Computed values

r2SCAN+rVV10 gives Y₇FeI₁₂ [R3̄, no. 148] a hole effective mass m_h* in the (001) plane of 2.3 mₑ and a c-axis hole effective mass of 1.8 mₑ.
r2SCAN+rVV10 gives c-BN(100)/orthorhombic PdS₂(001) a W_sep of 1.00 J/m², a minimum interfacial distance of 1.84 Å and an interface dipole of -0.30 eV.
r2SCAN with HSE06 band edges predicts that V on In's site in In2MoO6 [P42/mnm] (remark: further charges may be stable; Its formation energy is below zero at every Fermi level, so either the crystal takes up this defect in bulk, or a competing phase that would limit it isn't listed) has an ε(2+/+) − E_v of 2.11 eV.
r2SCAN with HSE06 band edges predicts that Ge on Zn's site in LiNbO3-type ZnGeO3 [R3c] (in the growth that favours it most) (remark: further charges may be stable) has a formation energy (charge +2, Fermi level at VBM) of -5.21 eV.
r2SCAN+rVV10 gives Ca₂LaN₂ [R3̄m, no. 166] an E_exf of 73.6 meV Å⁻², an energy per atom required to isolate a layer from the bulk of 171 meV per atom, an exfoliation energy from a more stable stacking of 74.5 meV Å⁻², a monolayer DOS at E_F of 0.51 per eV per atom and a monolayer work function of 3.72 eV.
HSEsol predicts that a neutral lanthanum monovacancy in LaGa₃ [P6₃/mmc, no. 194] (cell size N_atoms = 24) has an average DOS within approximately ±0.4 eV of the Fermi level of 0.344 states/eV per atom.
r2SCAN predicts that TlSb (thallium antimonide) [P6₃mc, no. 186] has a V/N of 37.5 Å³ per atom. In experiments on TlSb (Pm-3m), the volume is 28.76 Å³/atom (diffraction).
r2SCAN shifted to the HSE06 gap predicts that CaCu₂F₉ [P321, no. 150] has a refractive index for 589 nm light polarised normal to the c axis of 1.87 and a refractive index at 589 nm for light polarized along c of 2.08.
r2SCAN+rVV10 with HSE06 band edges gives orthorhombic Sr₃As₄(110) on loellingite FeAs₂(101) a VBO (film − the substrate) of -0.191 eV and a CBO (film − the substrate) of -0.384 eV.
r2SCAN gives UNi₅Ge₃ [Pnma, no. 62] a magnetic moment of 0.00 μB per atom.
r2SCAN predicts that Zr₂VCo₂ [Immm, no. 71] has a magnetic moment of 0.00 μB per atom.
PBEsol predicts that LuAl₂Si₂ [P3̄m1, no. 164] (-0.8% isotropic strain within the (0001) plane) (remark: without LO-TO splitting) has a highest Γ-point phonon frequency of 392 cm^-1.
HSE06 predicts that Pd₂FeCo [Imm2, no. 44] (remark: doubtful: it includes the strain energy of another functional's geometry) has a ΔE_f of -0.25 eV/atom.
r2SCAN predicts that Cu₅Au₂Zn [I4/mmm, no. 139] has a V_zz(Zn) of 1.15 ×10²¹ V/m², a η_Q(Zn) of 0.00, a modulus of the zinc nuclear quadrupole coupling e²Qq/h of 3.38 MHz and a highest zero-field quadrupole resonance frequency of the Zn nuclei of 1.01 MHz.
r2SCAN+rVV10 predicts that Cs4Y3ScSe8 [R-3m] has an effective mass of electrons in the (001) plane of 0.57 mₑ and an electron effective mass along c of 0.71 mₑ.
r2SCAN+rVV10 gives KCrP₂Se₂S₅ [C2, no. 5] a minimum phosphorus–sulfur bond distance d_min of 2.02 Å, a minimum phosphorus–selenium bond distance d_min of 2.18 Å, a minimum chromium–sulfur bond distance d_min of 2.41 Å and a minimum potassium–sulfur bond distance d_min of 3.28 Å.